First-principles data

In the lab, InCo4Dy (F-43m) shows a saturation moment per atom of 0.9283 μB (5 K, SQUID magnetization along the easy axis [001]). We ran r2SCAN on InCo4Dy in F-43m (remark: 4f moments left out) and found that its maximum magnetic moment on an individual atom is 1.82 μ_B, its μ_0M_s is 0.84 T, its magnitude of the spin polarization at the Fermi level is 57 % and its magnetic energy difference ΔE = E_other − EFM (lowest-energy other order) is 31 meV per magnetic atom.
We ran r2SCAN on Ga5Co4Mg in P4/mmm and found that its logarithmic derivative of the magnetic moment with respect to volume is 2.18 and its inverse volume compressibility is 124 GPa.
We ran HSE06 on In7Te in Fm-3m (+0.8% uniaxial strain along [111]) and found that its cell volume per atom is 28.2 Å³/atom.
We ran HSE06+SOC on electrons in Ag2AuAlF6 in C2/m and found that its maximum PF/τ at 300 K is 10 ×10¹⁰ W/(m K² s), its maximum PF/τ at 600 K is 26 ×10¹⁰ W/(m K² s) and its maximum PF/τ at 900 K is 40 ×10¹⁰ W/(m K² s).
When Ba2Mn2O5 in Imma is calculated with r2SCAN+U, the phonon free energy at 50 K is 47 meV per atom, the phonon free energy at 100 K is 44 meV per atom, the phonon free energy at 200 K is 31 meV per atom, the phonon free energy at 298 K is 8 meV per atom, the phonon free energy at 600 K is -102 meV per atom and the phonon free energy at 1000 K is -305 meV per atom.
We ran r2SCAN with HSE06 band edges on Ge(i) in CaGeO3 (calcium metagermanate) in I41/a (remark: further charges may be stable) and found that its E_ZPL (electron capture, initial charge +3) is 2.62 eV, its lattice relaxation energy for electron capture by the +3 charge state is 1.32 eV, its mean phonon energy of the q → q − 1 electron-capture transition with q = +3 is 48 meV, its lower bound on the Huang–Rhys factor S for electron capture in charge state +3 is 27.5, its classical CC-diagram barrier to nonradiative electron trapping by a defect of charge +3 is 0.32 eV and its luminescence band maximum for radiative capture of an electron by the defect with charge +3 is 1.29 eV.
When AuCuDy2 in Fm-3m (+3% shear, axes [110] and [001]) is calculated with r2SCAN, the DOS near EF (about ±0.2 eV) is 1.703 states/eV per atom, the mean magnitude of the group velocity on the Fermi surface is 1.991 10⁵ m/s, the spin polarization near the Fermi level is -69.32 %, the maximum spin magnetic moment on a single atom is 4.628 μ_B, the strain-induced change in total energy is -238.3 meV per atom and the shearing stress is 1.077 GPa.
We ran PBE0 on the Ca(Zr)–Hf(Zr) complex in monoclinic zirconium oxide (remark: the host may rearrange around Ca_Zr–Hf_Zr(0)) and found that its transition level (0/−2) above Ev is 1.63 eV.
When Zn6Hf2Sc in P6/mmm is calculated with r2SCAN (remark: metallic, and in good metals electrons carry most of the heat), the Pugh's ratio B/G is 1.47, the longitudinal wave velocity is 4.89 km/s, the transverse wave speed cT is 2.92 km/s, the average elastic wave velocity vm is 3.23 km/s, the T_Debye is 376 K and the glass limit of κ_lat is 0.91 W/mK.
When Be2Ta3Si in Fd-3m is calculated with r2SCAN, the density ρ is 11.93 g/cc, the signed distance to the hull of all other phases (positive above) is 238 meV per atom, the crystal binding energy relative to isolated atoms is 6.28 eV/atom and the density of states at the Fermi level is 0.57 per eV per atom.
We ran r2SCAN+rVV10 shifted to the HSE06 gap on CdIn2SiAs4 in I-42m and found that its computed onset energy in excess of the band gap Eg is 0.11 eV, its direct-transition absorption onset at α = 10 × 10⁴ cm⁻¹ is 2.24 eV, its linear absorption coefficient (direct transitions, 589 nm) is 7.5 per μm and its ideal solar cell efficiency η (thickness L = 0.5 μm, direct absorption) is 27.8 %.
When post-perovskite IrNaO3 is calculated with the Boltzmann equation for a metal (on r2SCAN's electron-phonon coupling, with PBEsol's spin-orbit correction), the conduction-electron mean free path at 300 K calculated with r2SCAN plus any correction for spin-orbit interaction is 3.3 nm, the phonon contribution to the electrical resistivity at 300 K at the r2SCAN level, with any spin-orbit coupling (SOC) correction included is 74.61 μΩ-cm, the electrical resistivity of a square nanowire 8 nm wide at 300 K (r2SCAN, with any SOC correction) is 44.7 μΩ-cm, the electron momentum relaxation time at 300 K (Drude model) is 12.4 fs, the resistivity along the most resistive direction divided by that along the least resistive (r²SCAN, any spin-orbit correction included) is 114.91 and the r2SCAN electron-phonon resistivity at 300 K in the lowest-resistivity direction, including any SOC correction is 41.00 μΩ-cm.
We ran r2SCAN on the (01-12) face of SnAlIr2Hf2MgLi in R3m (remark: may be polar) and found that its surface energy σ is 1.80 J m-2.
We ran RPA+ on r2SCAN's orbitals on migration of the silver interstitial in rhombohedral lithium tantalate (+1 charge state) (remark: this method missed its lab check) and found that its migration energy Em for 3D transport is 2.05 eV.
We ran PBEsol on ordered InP0.2As0.8 in I-4m2 ((001) plane strained biaxially by +2.4%, remaining dimensions unchanged) and found that its strain-induced change in total energy is 11.87 meV per atom and its average in-plane stress (tensile positive) is 2.727 GPa.
We ran r2SCAN+rVV10 with HSE06 band edges on Li on Cd's site in Ag2CdSiTe4 in I-42m (in the growth that favours it most) and found that its formation energy at the VBM for charge state 0 is 0.53 eV and its formation energy at the VBM for charge state -1 is 0.57 eV.
When Fe4Nb4Si7 in I4/mmm is calculated with PBEsol+DMFT at 600 K with a fixed double counting, the share of the density of states projected onto magnetic ions at the poorer gap edge in dynamical mean-field theory (0 if there is no gap or a wide band sets it) is 0.00 %.
We ran HSE06 on S(O) in amorphous Ga40O60 (average over sites) (remark: this method missed its lab check; a learned potential made the glass) and found that its ε_vert(+1→0) − E_VBM is 2.79 eV, its vertical charge transition level below the CBM, charge +1 to 0 is 0.96 eV, its ε_vert(0→+1) − E_VBM is 0.14 eV and its vertical charge transition level below the CBM, charge 0 to +1 is 3.61 eV.
We ran r2SCAN on MnPt5Zn6 in Cmmm and found that its Fermi-level DOS including spin-orbit effects is 0.26 per eV per atom and its cohesive energy per atom with spin-orbit coupling (SOC) is 3.70 eV/atom.
When Mg vacancy in Mg2SnGeN4 in Pmn21 is calculated with r2SCAN with HSE06 band edges, the transition level (+4/+3) above Ev is 0.14 eV, the transition level (+4/+3) below Ec is 2.59 eV, the triple donor level (+3/+2) above Ev is 0.41 eV, the triple donor level (+3/+2) below Ec is 2.32 eV, the double acceptor level (−1/−2) above Ev is 1.94 eV and the double acceptor level (−1/−2) below Ec is 0.79 eV.
We ran r2SCAN with HSE06 band edges on Li(Ca) in CaV2O6 (calcium metavanadate) in C2/m (remark: further charges may be stable) and found that its E_ZPL (electron capture, initial charge 0) is 3.45 eV, its lattice relaxation energy for electron capture by the 0 charge state is 0.92 eV, its mean phonon energy of the q → q − 1 electron-capture transition with q = 0 is 71 meV, its lower bound on the Huang–Rhys factor S for electron capture in charge state 0 is 12.9, its classical CC-diagram barrier to nonradiative electron trapping by a defect of charge 0 is 1.72 eV and its luminescence band maximum for radiative capture of an electron by the defect with charge 0 is 2.52 eV.
We ran r2SCAN+rVV10 on UNa2Po3 in C2/m and found that its average Bader charge of Na is 0.84 e, its average Bader charge of U is 1.67 e and its average Bader charge of Po is -1.12 e.
When ordered Hg0.5Cd0.5I in R3m is calculated with r2SCAN+rVV10 shifted to the HSE06 gap, the computed onset energy in excess of the band gap Eg is 0.17 eV, the direct-transition absorption onset at α = 10 × 10⁴ cm⁻¹ is 3.10 eV, the linear absorption coefficient (direct transitions, 589 nm) is 0.00 per μm and the ideal solar cell efficiency η (thickness L = 0.5 μm, direct absorption) is 8.9 %.
We ran r2SCAN+rVV10 on C12H9NO4S2 in P-1 and found that its formation energy per atom is -0.20 eV/atom.
When Au3K2RbP2 in R-3m is calculated with HSE06, the computed band gap is 1.66 eV.
We ran r2SCAN on Hg11K3 in Immm and found that its ε′(633 nm) is 1.6 and its imaginary part of the dielectric function at 633 nm is 15.
We ran r2SCAN on BaIrP in P213 and found that its ħω_max is 47 meV.
When Sn2AgNi2Pd in Cmmm is calculated with AM05, the formation energy per atom is -0.16 eV/atom.
When Ag2Y2Te3Se in Cm is calculated with HSE06+SOC, the intrinsic thermopower along the most conductive direction at 900 K is -173 μV K⁻¹, the Seebeck coefficient α without doping (second most conductive axis, T = 600 K) is 276 μV K⁻¹, the Seebeck coefficient α without doping (second most conductive axis, T = 900 K) is 174 μV K⁻¹, the intrinsic thermopower along the third most conductive direction at 600 K is 836 μV K⁻¹ and the intrinsic thermopower along the third most conductive direction at 900 K is 556 μV K⁻¹.
When ScCo3Al2 in P4/mmm is calculated with mBEEF, the DOS near EF (about ±0.2 eV) is 0.391 states/eV per atom.
We ran r2SCAN on PbPdO2 in Imma and found that its phonon free energy at 50 K is 52 meV per atom, its phonon free energy at 100 K is 49 meV per atom, its phonon free energy at 200 K is 34 meV per atom, its phonon free energy at 298 K is 11 meV per atom, its phonon free energy at 600 K is -99 meV per atom and its phonon free energy at 1000 K is -301 meV per atom.
We ran r2SCAN+rVV10 on a configurationally random alloy of B0.625Al0.375N in P63/mmc (remark: The cell didn't keep the structure that is given, since its atoms lie 0.38 Å (rms) from their sites, so its values are those of a distorted form) and found that its mixing enthalpy ΔH_mix is 257.8 meV per atom, its ΔH_mix/[x(1 − x)] is 2.200 eV per shared site, its density ρ is 2.74 g/cc and its (V − V_Vegard)/V_Vegard is -1.8 %.